Simulation summary

crystal	symmetry	system	theory	result	lab value
Mn₃Pd	P4̄m2	-	DFT (r2SCAN)	bulk modulus 106 GPa	-
boron monosulfide	C2/m	temperature: 300	Boltzmann equation in the hybrid HSE06+D3	orientationally averaged κph at room temperature from the BTE with HSE06 force constants 121.39 W/m·K; HSE06 Boltzmann-transport lattice thermal conductivity κl along the poorest-conducting direction at room temperature 6.23 W/m·K; max-to-min anisotropy ratio of the phonon thermal conductivity at room temperature from HSE06 BTE calculations 39.43; average phonon linewidth as a percentage of frequency at room temperature from a BTE calculation at the HSE06 level 0.23 %; proportion of lattice thermal conductivity due to interband phonon tunnelling at room temperature (Boltzmann transport, HSE06) 0.10 %	-
Mg3UN4	Cmmm	-	r2SCAN with the gap of HSE06, with independent particles	extinction coefficient k of the film at 365 nm 0.23; thin-film refractive index (n) at λ = 365 nm 2.94	-
TlBiTe2	R-3m	(0001) surface, ending in half a plane of Tl over Te	r2SCAN+rVV10	surface energy 0.3 J m-2	-
orthorhombic indium vanadate	-	-	DFT (r2SCAN)	largest O–ligand distance in the first coordination shell 1.773 Å	-
ZrIrSb	F4̄3m	-	DFT (r2SCAN)	lowest zone-center optical phonon frequency (negative if imaginary) 169.3 cm^-1; Tr(κL)/3 at room temperature 19.29 W/m·K; direction-averaged lattice contribution to the thermal conductivity at room temperature with every element isotopically pure 19.94 W/m·K	thermal conductivity 9.3 W/(m K) (polycrystal, 97% dense, 300 K, laser flash)
Sr₆Sn₂Si	P6̄2m	-	DFT (r2SCAN)	intensity reflection coefficient at 450 nm 37 %; intensity reflection coefficient at 550 nm 53 %; intensity reflection coefficient at 633 nm 51 %; intensity reflection coefficient at 650 nm 52 %	-
tetragonal ZrO₂(100) on top of cubic In₂O₃(110)	-	-	r2SCAN+rVV10	W_sep 2.91 J m-2; shortest interatomic distance across the interface 2.09 Å; dipole potential step across the interface -0.286 eV	-
Mn₃Ga₄	C2/m	-	DFT (r2SCAN)	mean Mn Bader volume 12.9 Å^3; mean Ga Bader volume 16.9 Å^3	-
ZrCu₂P₂	Cmcm	-	DFT (r2SCAN)	absorptive part of the interband relative permittivity at 3 eV 17; absorptive part of the interband relative permittivity at 5 eV 9.4	-
RuNiCoGa	F-43m	-	MACE-MPA-0 (machine-learned potential)	volume 12 Å^3/atom	-
CsLuAgTe₃	Cmcm	-	r2SCAN+rVV10	main component Vzz of the EFG tensor at Cs 6.08 ×10²¹ V/m²; electric field gradient asymmetry η at the cesium nucleus 0.47; magnitude of the Cs quadrupole coupling constant 0.504 MHz; highest Cs NQR frequency 0.106 MHz; main component Vzz of the EFG tensor at Ag -3.58 ×10²¹ V/m²; electric field gradient asymmetry η at the silver nucleus 0.71	-